Simulation summary

r2SCAN+rVV10 gives monoclinic C₁₆H₁₄CdN₂O₆ (C2/c, no. 15) a Pugh ratio (K/G) of 2.50, a longitudinal elastic wave velocity (v_l) of 4.02 km/s, a shear sound velocity of 2.05 km/s, an average sound velocity of 2.30 km/s, a Debye temperature θ_D of 324 K and a theoretical minimum κ_L of 1.0 W/(m·K).
hybrid DFT (HSE06) predicts that monoclinic ordered Cd₀.₅Zn₀.₅Sb₂ (P2₁/c, no. 14) has a theoretical smallest valence-to-conduction band separation at the same k-point of 0.94 eV.
r2SCAN+rVV10 predicts that monoclinic InBeCsI₄ (P2₁/m, no. 11) has a cesium electric field gradient (V_zz) of 3.24 ×10²¹ V/m², an asymmetry parameter of the electric field gradient at Cs of 0.00, an absolute value of the nuclear quadrupole coupling constant of cesium of 0.268 MHz, a highest ν_NQR(Cs) of 0.058 MHz, a beryllium electric field gradient (V_zz) of 0.041 ×10²¹ V/m² and an asymmetry parameter of the electric field gradient at Be of 0.55.
r2SCAN+rVV10 predicts that Ti(CO3)2 (Pa-3) has a density ρ of 2.66 g/cm³, an energy relative to competing phases of 38 meV per atom and an energy of cohesion of 6.17 eV per atom.
r2SCAN+rVV10 with HSE06 band edges predicts that 1L-HfSe₃/1L-WTeSe (remark: this method failed a lab check: barrier for holes) has a hole barrier from the bottom layer into the top layer of 0.262 eV.
DFT (r2SCAN) predicts that Sr4PtPd (C2/m) has a formation energy of -0.55 eV per atom.
DFT (r2SCAN) predicts that Zr5BSn3 (P63/mcm) (-1% uniaxial strain along [1-100]) has a DOS within ~0.4 eV of E_F of 0.546 states/eV per atom, a strain-induced change in total energy of 1.349 meV per atom and an axial stress under uniaxial loading (tensile positive) of -2.098 GPa.
DFT (r2SCAN) predicts that tetragonal PdAcSi₃ (I4mm, no. 107) has a ρλ product along the least favorable axis of 50.2 ×10⁻¹⁶ Ω m².
LDA+U gives rhombohedral TiNa₃F₇ (R3m, no. 160) (remark: doubtful) a hole effective mass (harmonic mean over directions) of 3.836 m0.
DFT (r2SCAN) gives rhombohedral Al₆BAs₇ (R3m, no. 160) a frequency of the lowest Γ-point optical mode (negative values denote imaginary frequencies) of 42.97 cm-1 and a lattice contribution to the thermal conductivity normal to the c axis at 300 K of 25.74 W/(m·K).
DFT (LDA) gives tetragonal AlRh₂Mn (P4/mmm, no. 123) an average volume per atom of 12.9 Å^3/atom.
r2SCAN+U predicts that SrAg3Ni4O12 (Im-3) has a D(E_F) of 0.24 per eV per atom.
DFT (PBEsol) gives orthorhombic ordered Be₂Zr₀.₅Ti₀.₅ (Immm, no. 71) (-0.5% biaxial strain parallel to (001)) a frequency of the lowest Γ-point optical mode (negative values denote imaginary frequencies) of 89.38 cm-1.
r2SCAN+D4 predicts that ikunolite (Bi₄S₃) has a modulus of rigidity (G) of 15 GPa and a Young's modulus of 38 GPa.
DFT (r2SCAN) gives hexagonal In₃CoY₃Si₂ (P6̄2m, no. 189) an indium electric field gradient (V_zz) of -12.6 ×10²¹ V/m², an asymmetry parameter of the electric field gradient at In of 0.12, an absolute value of the nuclear quadrupole coupling constant of indium of 235 MHz, a highest ν_NQR(In) of 39.2 MHz, a silicon electric field gradient (V_zz) of -3.47 ×10²¹ V/m² and an asymmetry parameter of the electric field gradient at Si of 0.00.
DFT (r2SCAN) gives tetragonal Pt₈Fe (I4/mmm, no. 139) a fractional change in magnetic moment per fractional change in volume of 0.91 and a bulk modulus B of 260 GPa.
HSE06 with spin–orbit coupling predicts that conduction electrons in orthorhombic ZrCuTlS₃ (Cmcm, no. 63) has a S at carrier concentration 1e+18 cm⁻³ and T = 600 K of -688 uV/K, a S at carrier concentration 1e+19 cm⁻³ and T = 600 K of -490 uV/K, a S at carrier concentration 1e+20 cm⁻³ and T = 600 K of -295 uV/K and a S at carrier concentration 1e+21 cm⁻³ and T = 600 K of -111 uV/K.
hybrid DFT (HSE06) gives orthorhombic TbSmS₃ (Pnma, no. 62) (remark: 4f levels left out) a theoretical smallest valence-to-conduction band separation at the same k-point of 1.50 eV.
DFT (PBEsol) gives BaSrNBr (R3m) a frequency of the lowest Γ-point optical mode (negative values denote imaginary frequencies) of 77.06 cm-1, a relative permittivity ε_r (electronic contribution, averaged over directions) of 5.589, a lattice thermal conductivity (κ_xx + κ_yy + κ_zz)/3 at 300 K of 2.591 W/(m·K), a lattice contribution to the thermal conductivity normal to the c axis at 300 K of 2.918 W/(m·K), a c-axis lattice thermal conductivity at 300 K of 1.935 W/(m·K) and an average lattice thermal conductivity of the isotopically pure crystal at 300 K of 2.606 W/(m·K).
DFT (r2SCAN) predicts that α-PbF2 (Pnma) has an effective mass of electrons along the crystallographic c axis of 0.88 m0, an electron mass parallel to the b-axis of 0.89 m0 and an effective electron mass in the a direction of 0.89 m0.
DFT (r2SCAN) predicts that tetragonal Sn₄AuRh (P4/mmm, no. 123) has a formation energy of -0.23 eV per atom.
DFT (LDA) predicts that hexagonal Ag₂Y₂Te (P6̄m2, no. 187) has a DOS within ~0.2 eV of E_F of 0.971 states/eV per atom.
r2SCAN+rVV10 gives hexagonal Mo₂WSe₂Te₄ (P6̄m2, no. 187) (-3% biaxial strain parallel to (0001)) an average volume per atom of 23.5 Å^3/atom.
RPBE predicts that orthorhombic SiS₂ (Ibam, no. 72) (remark: it relaxed far from the starting structure) has an average volume per atom of 40.3 Å^3/atom. When SiS2 (Ibam) is measured, the volume is 24.65 Å³/atom (diffraction).